DFT results

Within r²SCAN+SOC, Sb<sub>2</sub>SeS<sub>2</sub> (space group #12) (remark: The undoped crystal's own electrons and holes change the coefficient by 10 μV/K or more up to 10¹⁸ per cm³ at 900 K, and the second set's often at heavier doping and lower temperature too. Those values hang on the gap, and on giving electrons and holes the same relaxation time. r2SCAN usually makes a gap too narrow. HSE06 gives these bands a gap of 1.36 eV) is found to have a undoped carriers of each sign (600 K) of 3.1e+15 per cm³ and a undoped carriers of each sign (900 K) of 2.2e+17 per cm³.

Within r²SCAN, Y<sub>3</sub>Ir<sub>2</sub> (space group #164) is found to have a mean Bader charge (Y) of 1.58 e and a mean Bader charge (Ir) of -2.36 e.

Within HSE06, ordered NiS<sub>0.5</sub>Se<sub>0.5</sub> (space group #115) (remark: doubtful) is found to have a computed band gap of 0.82 eV.

Within r²SCAN with HSE06 band edges, the point defect Ge<sub>i</sub> in chalcopyrite BeGeAs<sub>2</sub> (in the growth regime where the defect forms most readily) is found to have a formation energy with Fermi level at valence band top (charge -2) of 6.89 eV.

Within r²SCAN, MgRh2In (space group P4/mmm) is found to have a colour CIELAB (L*) of 79, a colour CIELAB (a*) of -1, a colour CIELAB (b*) of 2 and a colour CIELAB (C*) of 2.

Fe3Si (space group Fm-3m) was studied in LAK, where its volume equals 11.9 Å³/atom. In the lab, it shows a volume of 11.34 Å³/atom (diffraction).

Within r²SCAN+rVV10, the point defect V<sub>Se</sub><sup>0</sup> in wurtzite CdSe (space group #186) (Se-rich conditions) is found to have a formation energy of 2.98 eV.

ordered Ga<sub>0.75</sub>Al<sub>0.25</sub>Se (space group #186) was studied in derived from AMSET without the carriers' screening of phonons (r²SCAN's bands fitted to HSE06's, with spin-orbit coupling), and from the phonons' Boltzmann equation (r²SCAN+rVV10), where its peak figure of merit with holes at 600 K for the lattice scaled from 300 K equals 0.053.

Within HSE06, LaY<sub>2</sub>Cu<sub>3</sub>O<sub>6</sub> (space group #12) is found to have a computed band gap of 3.83 eV.

Within r²SCAN+rVV10 with HSE06 band edges, the F-43m LiAlGe(110)/P6<sub>3</sub>/mmc BN(0001) heterojunction is found to have a valence offset (film less substrate) of 3.13 eV and a conduction offset (film less substrate) of -2.06 eV.

Within PBE0, Al on B's site next to a vacancy of N in h-BN (space group P63/mmc) is found to have a transition level above valence band (+1/0) of 3.12 eV.

Within r²SCAN, W<sub>2</sub>Rh<sub>9</sub>Ga (space group #123) is found to have a states at Fermi level with spin-orbit coupling of 0.55 per eV per atom.

PbYbF<sub>5</sub> (space group #15) was studied in r²SCAN, where its mean Bader basin volume (Pb) equals 19.8 Å³, its mean Bader basin volume (Yb) equals 11.4 Å³ and its mean Bader basin volume (F) equals 12.9 Å³.

Within r²SCAN+rVV10 with HSE06 band edges, the point defect H<sub>i</sub> in ordered GeSe<sub>0.875</sub>S<sub>0.125</sub> (space group #2) (in the growth regime where the defect forms most readily) is found to have a formation energy with Fermi level at valence band top (charge +1) of 0.85 eV and a formation energy with Fermi level at valence band top (charge -1) of 2.33 eV.

Within r²SCAN, HfZrC (space group #12) is found to have a colour CIELAB (L*) of 72, a colour CIELAB (a*) of 1, a colour CIELAB (b*) of 10 and a colour CIELAB (C*) of 10.

Within r²SCAN+D3(BJ), the point defect Sn<sub>As</sub> (site 6 of 6) in ordered GaP<sub>0.125</sub>As<sub>0.75</sub>Sb<sub>0.125</sub> (space group #6) (1/12 substitution) is found to have a substitution energy of 1.72 eV.

Within r²SCAN, Ti<sub>3</sub>V<sub>3</sub>Ir<sub>2</sub> (space group #155) is found to have a volume of 14.5 Å³/atom.

La<sub>3</sub>Se<sub>5</sub> (space group #193) was studied in r²SCAN+rVV10, where its mean Bader charge (La) equals 1.82 e and its mean Bader charge (Se) equals -1.09 e.

Sm<sub>3</sub>(BO<sub>3</sub>)S<sub>3</sub> (space group #2) was studied in r²SCAN, where its electron density of states mass equals 1.0 m_e, its effective density of conduction states at 300 K equals 2.5e+19 per cm³, its distance to the next conduction band equals 0.46 eV, its hole mass equals 1.1 m_e, its hole density of states mass equals 1.0 m_e and its effective density of valence states at 300 K equals 2.6e+19 per cm³.

CuInSn (space group #46) was studied in PET-OMat-S (machine-learned potential), where its volume equals 20.8 Å³/atom.

Within r²SCAN+rVV10 with HSE06 band edges, the point defect S<sub>In</sub> in SrIn<sub>2</sub>S<sub>4</sub> (space group #70) (Wyckoff position 32h (0.09, 0, 0.95)) is found to have a transition level above valence band (+3/+2) of 0.43 eV, a transition level below conduction band (+3/+2) of 2.79 eV, a transition level above valence band (+2/+1) of 0.74 eV, a transition level below conduction band (+2/+1) of 2.47 eV, a transition level above valence band (0/-1) of 1.49 eV and a transition level below conduction band (0/-1) of 1.73 eV.

Free holes in AgZn<sub>2</sub>F<sub>5</sub> (space group #63) was studied in r²SCAN+SOC, where its highest power factor over relaxation time (300 K) equals 19 ×10¹⁰ W/(m K² s), its highest power factor over relaxation time (600 K) equals 26 ×10¹⁰ W/(m K² s) and its highest power factor over relaxation time (900 K) equals 28 ×10¹⁰ W/(m K² s).

Hf<sub>3</sub>BN<sub>5</sub> (space group #167) was studied in r²SCAN, where its volume equals 12.4 Å³/atom.

Within r²SCAN, Ba3YSb2O9 (space group P-3m1) is found to have an interband ε2 (3 eV) of 0.39 and an interband ε2 (5 eV) of 0.65.